Calculated properties

formula & space group & case & theory & remark & result & measured \\
\hline
Ag3AuSb4Sr2 & No. 115 & 121Sb Mössbauer resonance & r2SCAN+rVV10 & - & average Mössbauer isomer shift (IS) referenced to InSb -0.37 mm/s & - \\
Ag2Cu3Sr & No. 191 & - & r²SCAN & - & ε1 at 633 nm -10; Im(ε) at 633 nm 6.8 & - \\
Ni8Cu3 & C2/m & (100) surface, 11.3 Å film & EAM (force field) & - & γ_surf 3.24 J m-2 & - \\
Mg2N3Tc & No. 2 & - & r²SCAN & - & ΔHf -0.71 eV/atom & - \\
Ba4Mg & I4/mmm & (001) surface & r²SCAN & on the second side of (001), next to Ba & activation barrier Ea for NH3(ads) dissociation calculated with the r2SCAN functional 0.95 eV; Ea(NH3(g) dissociative adsorption, r2SCAN) 0.42 eV; dissociative chemisorption energy of NH3 with fragments on neighbouring sites at the r²SCAN level -1.99 eV; transition-state energy ETS for dissociative adsorption of NH3 (r²SCAN) 0.425 eV & - \\
Ge3SiC & C2/m & neutral Ge vacancy (next to 1 C), 30-atom cell & AM05 & - & average DOS within approximately ±0.4 eV of the Fermi level 0.215 states/eV per atom & - \\
orthorhombic GeS(100) on monoclinic MgV2O6(10-1) & - & - & r2SCAN+rVV10 & - & interfacial work of separation 0.45 J m-2; d_min (film–substrate) 2.76 angstrom; interface dipole potential step ΔV -0.35 eV & - \\
ordered In0.75Al0.25Sb & No. 215 & hole transport & HSE06 + spin-orbit coupling & - & maximum power factor divided by relaxation time at 600 K with a Seebeck coefficient magnitude of at least 100 μV/K 14 ×10¹⁰ W/(m K² s); maximum power factor divided by relaxation time at 900 K with a Seebeck coefficient magnitude of at least 100 μV/K 30 ×10¹⁰ W/(m K² s) & - \\
Ga2Pu & No. 191 & - & r²SCAN & - & unscreened plasma frequency 4.29 eV; rms electron group velocity at EF 4.48 ×10⁵ m/s; ρ0λ product 17.4 ×10⁻¹⁶ Ω m²; smallest intraband plasma frequency 3.73 eV; highest plasma frequency ωp in any direction 5.24 eV; ρ × λ (best axis) 11.6 ×10⁻¹⁶ Ω m² & - \\
AlZn & No. 166 & - & r²SCAN & - & reflectance dip wavelength 610 nm; reflectivity at the bottom of the spectral dip 75 % & - \\
K2TiF5 & Pnma & - & r2SCAN+U & without LO-TO splitting & highest-frequency Γ mode without LO–TO splitting 585 cm-1 & - \\
Cu2MgSe2 & No. 166 & - & r2SCAN + spin-orbit coupling & - & valence-band spin splitting 0.00 meV; k-linear spin-splitting coefficient of the valence band 0.00 eV Å; spin splitting ΔCB 0.00 meV; linear spin-splitting coefficient of the conduction band 0.00 eV Å & - \\
Ba2TiRuO6 & Fm-3m & - & r²SCAN & - & shear modulus 106 GPa; Young modulus 267 GPa; Poisson's ratio ν 0.26; volumetric mass density 6.76 g/cc; bulk modulus B 184 GPa; elastic anisotropy index Aᵁ 0.01 & - \\
CrMnO6Sn & No. 102 & - & r2SCAN+U & - & absolute value of the spin moment μS at the Mn site (SOC included) 2.61 Bohr magnetons; absolute value of the spin moment μS at the Cr site (SOC included) 1.75 Bohr magnetons & - \\
LaCuPdIn & R3m & on the lattice of LaPtPdIn & r²SCAN & - & electrical resistivity at 300 K 45.9 uOhm cm & - \\
Ga5Ir3La2 & No. 72 & - & r²SCAN & - & Fermi-level density of states g(EF) in the presence of SOC 0.46 per eV per atom & - \\
BaCr2CuO8 & No. 2 & - & r²SCAN & - & E_above_hull 36 meV atom⁻¹; cohesive energy Ec 4.95 eV/atom; volumetric mass density 4.50 g/cc & - \\
Cl3CsGa & No. 2 & - & r2SCAN+rVV10 & - & ⟨V_Bader⟩(Cs) 37.6 Å^3; ⟨V_Bader⟩(Ga) 15.5 Å^3; ⟨V_Bader⟩(Cl) 33.9 Å^3 & - \\
Al2NiS4 & No. 91 & - & r²SCAN & - & electron effective mass for density of states calculations 5.7 m_0; 300 K effective density of conduction-band states NC 3.4e+20 cm⁻³; splitting between the lowest CB and the next like-spin CB 0.01 eV; effective hole mass 1.7 m_0; DOS effective mass m*_DOS (holes) 3.8 m_0; NV (300 K) 1.8e+20 cm⁻³ & - \\
CaBi2O4 & R3m & - & r²SCAN & - & shortest Bi–O distance 2.19 angstrom; shortest Ca–O distance 2.32 angstrom & - \\
B2Ir2Y & No. 70 & - & r²SCAN & - & Y 4d PDOS per atom integrated over occupied states 1.8; occupied Y 4d band centre relative to EF -3.42 eV; Ir 5d PDOS per atom integrated over occupied states 7.8; occupied Ir 5d band centre relative to EF -4.20 eV; B 2p PDOS per atom integrated over occupied states 2.5; occupied B 2p band centre relative to EF -4.65 eV & - \\
C12H14BiBr5N2 & P21 & - & r2SCAN + spin-orbit coupling & - & valence-band spin splitting 0.00 meV; spin splitting ΔCB 6 meV & - \\
La6Co2Pt & P-31m & - & HSE06 & - & average DOS within approximately ±0.2 eV of the Fermi level 0.656 states/eV per atom & - \\
ordered Ga0.25Al0.75Sb & No. 215 & - & HSE06 + spin-orbit coupling & - & thermopower of the undoped material at 600 K assuming DOS-proportional scattering -718 uV/K; thermopower of the undoped material at 900 K assuming DOS-proportional scattering -475 uV/K & - \\
Rh3SiY4 & No. 25 & - & r²SCAN & - & theoretical VBM–CBM gap 0.00 eV & - \\
3C-SiC & F-43m & - & HSEsol & - & ΔHf -0.31 eV/atom & formation enthalpy = -65.3 kJ/mol (β, cubic, 298 K) \\
BaCrO4 & No. 88 & - & r²SCAN & - & volume per atom 15.7 Å^3/atom & BaCrO4 (Pnma): volume = 15.38 Å³/atom (diffraction) \\
CaIr2In3 & Cmcm & - & r²SCAN & - & ε2^inter(3 eV) 8.9; ε2^inter(5 eV) 8.8 & - \\
Cs2F12SrZn3 & No. 166 & - & r²SCAN & - & magnetic moment at the Zn site 0.22 Bohr magnetons & - \\
MgNi2O3 & No. 164 & - & GW (G0W0@r2SCAN) & - & theoretical Eg (direct) 4.60 eV; theoretical Eg (with SOC) 4.42 eV; Z(VBM) 0.67; Z(CBM) 0.81 & - \\
NbPV & No. 189 & - & r²SCAN & - & Nb 4d PDOS per atom integrated over occupied states 4.4; occupied Nb 4d band centre relative to EF -3.02 eV; V 3d PDOS per atom integrated over occupied states 4.1; occupied V 3d band centre relative to EF -1.86 eV; P 3p PDOS per atom integrated over occupied states 3.6; occupied P 3p band centre relative to EF -5.11 eV & - \\
Br8NaPb2Pu & No. 2 & - & r2SCAN+U & - & EFG Vzz (Na) -0.181 ×10²¹ V/m²; sodium electric field gradient (EFG) asymmetry parameter 0.55; magnitude of the Na quadrupole coupling constant 0.454 MHz; highest nuclear quadrupole resonance frequency of sodium 0.238 MHz; EFG Vzz (Pb) -6.58 ×10²¹ V/m²; lead electric field gradient (EFG) asymmetry parameter 0.84 & - \\